Simulation summary

Calculations on BaHfN2 in P4/nmm with r2SCAN meta-GGA yield a dE_g/dP of -20.8 meV/GPa, a calculated bandgap volume deformation potential αV of 2.27 eV, a calculated logarithmic volume derivative of the minimum direct bandgap of 1.92 eV and a bulk modulus of 109 GPa.
With DFT (PBEsol), we obtain for Hf substituting for Sb in Rb3SbF6 in R3 (1 out of 4) a unit-cell edge length a of 6.767 Å, a lattice parameter c of 15.88 Å, a mean dopant-site bond length (CN = 6) of 2.009 Å and a relative change in volume per atom of 0.594 %.
With MN12-SX, we obtain for alpha-germanium(II) telluride in R3m (+1% uniaxial deformation along [1-100], cell otherwise fixed) a calculated bandgap of 1.32 eV. In experiments on unstrained GeTe (R3m), the optical gap is 0.8 eV (crystalline, approximate absorption edge, probably Burstein-shifted above the true gap).
With r2SCAN meta-GGA, we obtain for Pd4Te in P-421c an imaginary part of the interband dielectric function at 3 eV of 11 and an imaginary part of the interband dielectric function at 5 eV of 6.6.
Calculations on Ru3P2 in P-3m1 with HSE06 hybrid DFT yield a C33 of 340.6 GPa, a C44 of 177.8 GPa, a νH of 0.313, a longitudinal acoustic velocity (polycrystalline average) of 6.717 km s⁻¹, a S-wave velocity of the polycrystalline material of 3.507 km s⁻¹ and a θD^el of 491.1 K.
Calculations on Nd3Si2O8Cl in C2/c with r2SCAN meta-GGA yield an ωLO,max of 1040 cm⁻¹.
Calculations on Hf3TaN in Pm-3m with r2SCAN meta-GGA yield an exothermicity of the reaction with Mg(s) of 0.00 eV per Mg atom and a first-step mass gain due to Mg uptake of 0.0 %.
Calculations on NaTl3Pa2Te6 in C2/m with r²SCAN+rVV10 yield an electron m* (∥ c) of 2.3 m_e, an electron mass parallel to the b-axis of 2.6 m_e and a me* (⊥ bc) of 8.7 m_e.
Calculations on lithium manganese dioxide in P21/c with r²SCAN+U yield an enthalpy of formation of -2.14 eV atom⁻¹. Measurements on LiMnO2 (Pmmn) find a formation enthalpy of -839.4 kJ/mol (powder, 300 K).
Calculations on La3Gd5O12 in I212121 with r2SCAN meta-GGA yield a vibrational Helmholtz free energy at 50 K of 50 meV per atom, a vibrational Helmholtz free energy at 100 K of 48 meV per atom, a vibrational Helmholtz free energy at 200 K of 36 meV per atom, a vibrational Helmholtz free energy at 298 K of 15 meV per atom, a vibrational Helmholtz free energy at 600 K of -88 meV per atom and a vibrational Helmholtz free energy at 1000 K of -283 meV per atom.
With HISS+SOC, we obtain for WMo2S3Se3 in Cm a calculated bandgap of 1.45 eV.
Calculations on Tl2Ag2TiSe4 in C222 with r²SCAN+rVV10 yield a principal EFG component Vzz at the Tl site of 8.22 ×10²¹ V/m², a quadrupole asymmetry parameter for thallium of 0.61, a principal EFG component Vzz at the Ti site of -1.33 ×10²¹ V/m², a quadrupole asymmetry parameter for titanium of 0.06, an abs(CQ) for Ti of 7.92 MHz and a highest pure quadrupole resonance frequency of titanium of 1.70 MHz.
With r²SCAN+rVV10, we obtain for LuBi3O4Cl4 in Amm2 a shortest Bi–O distance of 2.25 Å, a shortest Lu–O distance of 2.25 Å, a shortest Lu–Cl distance of 2.88 Å and a shortest Bi–Cl distance of 3.04 Å.
With HSE06 + SOC, we obtain for In0.0625Al0.9375N/Al0.8125Ga0.1875N on AlN(0001) a conduction band step from In0.0625Al0.9375N to Al0.8125Ga0.1875N of 0.0923 eV, a calculated band gap Eg of In0.0625Al0.9375N of 4.97 eV and a calculated band gap Eg of Al0.8125Ga0.1875N of 5.18 eV.
With r2SCAN meta-GGA, we obtain for Mn4Co3Ni in P4/mmm a unit-cell edge length a of 2.859 Å, a lattice parameter c of 11.46 Å, a density of 8.072 g cm⁻³ and a nearest-neighbor distance averaged over all atoms of 2.472 Å.
Calculations on ZrTi3Mn3Fe3Si2 in P3m1 with r2SCAN meta-GGA yield a magnetization M of 0.43 μ_B/atom.
Calculations on Cs2TlAs in Amm2 with r²SCAN+rVV10 yield a ΔE_hull of 40 meV per atom, an E_coh per atom of 2.18 eV atom⁻¹, a density of 5.29 g cm⁻³ and a ΔEf with SOC of -0.451 eV atom⁻¹.
Calculations on PtCu4Ag in P-1 with r2SCAN meta-GGA yield an enthalpy of formation of -0.02 eV atom⁻¹.
With r²SCAN+rVV10, we obtain for K2ZnSe2 in Ibam an electron effective mass for density of states calculations of 0.26 m_e, a CB effective density of states at 300 K of 3.3e+18 cm^-3, a ΔE to next CB of 1.11 eV, a mh* of 2.9 m_e, an effective hole mass for density of states calculations of 5.5 m_e and a valence-band effective DOS at 300 K of 3.3e+20 cm^-3.
With r2SCAN meta-GGA, we obtain for amorphous Si0.65Ta0.35OxNy (N/(N+O) = 0.11) (remark: a learned potential made the glass) a calculated Eg including tail states of 2.915 eV.
Calculations on the (0001) face of Ho6ReO12 in R-3 with r2SCAN meta-GGA yield an electron work function of 3.87 eV.
With r2SCAN meta-GGA, we obtain for PrCrGe3 in P63/mmc an average on-site force constant of Pr of 91 N/m, an average on-site force constant of Cr of 125 N/m and an average on-site force constant of Ge of 121 N/m.
With r2SCAN meta-GGA, we obtain for HfPdAg in C2/m a V/N of 17.6 Å³/atom.
Calculations on NaLi2BiBr6 in R-3 (+0.75% isotropic strain within the (0001) plane) with TASK yield a calculated min. direct gap of 4.714 eV.
With derived from r²SCAN and from the RPA on formation and cohesion (on r²SCAN's orbitals), we obtain for Hf6O in R-3 an abs(ΔEf(RPA) − ΔEf(DFT)) of 0.027 eV atom⁻¹.
Calculations on a sheet of Bi2SSe2 in R3m (thickness 1 layer) with MACE-MPA-0+D3(BJ) (machine-learned potential) yield a cleaving energy of 0.34 J/m².
With r2SCAN meta-GGA, we obtain for HfTiN in P3m1 a number of electrons per f.u. not assigned to any atom of 0.11.
With HSE06 + SOC, we obtain for holes in Y2ZnS4 in Pnma a S at carrier concentration 1e+18 cm⁻³ and T = 300 K of 493 uV/K, a S at carrier concentration 1e+19 cm⁻³ and T = 300 K of 302 uV/K, a S at carrier concentration 1e+20 cm⁻³ and T = 300 K of 145 uV/K and a S at carrier concentration 1e+21 cm⁻³ and T = 300 K of 43 uV/K.
With r²SCAN+rVV10, we obtain for Mg2Hg7Se2S7 in Imm2 a V/N of 25.6 Å³/atom.
Calculations on NaPaSe2 in R-3m with r²SCAN+rVV10 yield a mean Bader charge on sodium atoms of 0.86 e, a mean Bader charge on protactinium atoms of 1.82 e and a mean Bader charge on selenium atoms of -1.34 e.
Calculations on VMo2 in Cmcm with r2SCAN meta-GGA yield a wavelength of the dip in reflectivity of 410 nm and a dip reflectivity R_dip of 54 %.
With rVV10, we obtain for a sheet of KSnFI2 in P21/m (N = 2 layers) a cleaving energy of 0.33 J/m².